Simulation summary

Zr3RhGa5 in P-62m by r²SCAN → bulk modulus 137 GPa
BaRu4Ge4 in I4/m by r²SCAN → permittivity at 633 nm (ε1) 4.8, permittivity at 633 nm (ε2) 19
Nb2V3Ni in P63/mmc by r²SCAN → absorption of a small sphere in water (400 to 700 nm) 11 μm²/μm³, absorption of a small sphere in water (700 to 1350 nm) 3.7 μm²/μm³
Y2MnNi4P3 in P-4m2 by PBEsol+DMFT → largest lasting moment of a d shell in the paramagnet 3.449 μB, largest instantaneous moment of a d shell 3.616 μB
SrIrO3 in P63/mmc by r²SCAN → theoretical band gap with spin-orbit coupling 0.00 eV; vs measured: SrIrO3 (Pnma): band gap = 0 eV (a metal, no gap)
SrLaAsS in R3m, (11-20) surface plane, 6.5 Å thick layer by N12-SX → surface ionization energy 3.6 eV
Cs2MnSe3 in Cmcm by HSE → theoretical least direct gap 0.09 eV
Sr2TaO4 in I4/mmm by r²SCAN → theoretical band gap 0.0 eV
RaGdCl5 in C2/c by HSE → theoretical band gap 5.3 eV
NdOsSi3 in I4mm by r²SCAN → interband ε2 (3 eV) 15, interband ε2 (5 eV) 11
Ba2GeO4 in Pnma by GGA-PBEsol → volume 17 Å³ per atom
Zr4NbGa3 in I4/mcm by r²SCAN → electrons per atom (filled shells, Zr 4d) 3.0, band centre from the Fermi level (filled shells, Zr 4d) -1.51 eV, electrons per atom (filled shells, Nb 4d) 4.3, band centre from the Fermi level (filled shells, Nb 4d) -1.76 eV, electrons per atom (filled shells, Ga 4s) 1.1, band centre from the Fermi level (filled shells, Ga 4s) -6.58 eV
NaCoZrSe3 in P21/m by r²SCAN → energy above hull 16 meV/atom, cohesive energy 4.38 eV/atom, density 5.01 g/cm³
La6ZnIn2 in P-62m by r²SCAN → theoretical band gap 0.0 eV
Ga6Te3SeS2 in Cm, 2D form, 1-layer by rVV10 → cleavage energy 0.3 J/m²
wurtzite CdTe in P63mc, interstitial P by r2SCAN+rVV10 → binding energy of one added P atom -2.42 eV, volume that one added P atom takes up 17.4 Å³, change of the cell's net moment with one P atom added 1 μB
Mg2Pt4Pd2B, slab model of the (101) surface, parent-cubic {111} orientation, thickness of about 9 Å, with replacement of the outermost magnesium by silver by r²SCAN → work function 5.1 eV
Hf (0001)/YMg (100) interface by r2SCAN+rVV10 → work of separation 2.63 J/m², shortest distance across 3.04 Å, contact potential 1.62 eV
Ca2Ge (011)/Cu2HgGeS4 (110) by r2SCAN+rVV10 with HSE06 band edges → valence offset (film less substrate) 0.746 eV, conduction offset (film less substrate) 0.358 eV
NaTl3VCl6 in R-3m by r2SCAN+U+rVV10 → theoretical least direct gap 1.92 eV, theoretical band gap with spin-orbit coupling 1.64 eV
1T-TiS2 in P-3m1, +1.12% shear strain between [11-20] and [1-100] by vdW-DF-cx → lowest optical phonon at the zone centre (negative if imaginary) 155.6 cm⁻¹
ZrPt2Zn in P4/mmm by BEEF-vdW → density of states within about 0.2 eV of the Fermi level 0.782 states/eV per atom, mean Fermi velocity 3.532 10⁵ m/s
La2SnO5 in Pbam by r²SCAN → electron mass (along c) 0.34 m_e, electron mass (along b) 0.49 m_e, electron mass (along a) 0.55 m_e
ZrMo3C2N2 in C2/m, (010) surface plane, 5.9 Å thick layer by r²SCAN → mean distance to the nearest neighbour 2.034 Å, distance between the film's outermost nuclei 4.735 Å, shortest distance between two atoms 1.984 Å